At the r²SCAN+rVV10 level, Be₂HfTe₂Zr (#38) shows an average volume per atom of 20.2 Å³/atom.

According to PET-MAD-S 1.6 (machine-learned potential), AlGa₆N₇ (#160) has an average volume per atom of 11.2 Å³/atom.

At the Stillinger-Weber (force field) level, CdS (#160) (pressure: 3 GPa) shows an average volume per atom of 23.7 Å³/atom. Experimentally, CdS (F-43m) at ambient pressure has a volume of 24.81 Å³/atom (diffraction).

According to PET-OMAD-S (machine-learned potential), Ag3SbSe3 (R3c) (remark: doubtful: it relaxed to a cell whose proportions differ from the given one's by over 8%) has an average volume per atom of 23.3 Å³/atom.

According to DFT-PBEsol, CsCl-type FeSi has an average volume per atom of 10.2 Å³/atom.

At the DFT-r2SCAN level, AlCu₂GaPd₂Ti₂ (#115) shows an average volume per atom of 14.2 Å³/atom.

At the DFT-r2SCAN level, Mo₅W₇ (#12) shows an average volume per atom of 15.8 Å³/atom.

At the MACE-MPA-0 (machine-learned potential) level, CoCrLa₂O₆ (#148) shows an average volume per atom of 12.1 Å³/atom.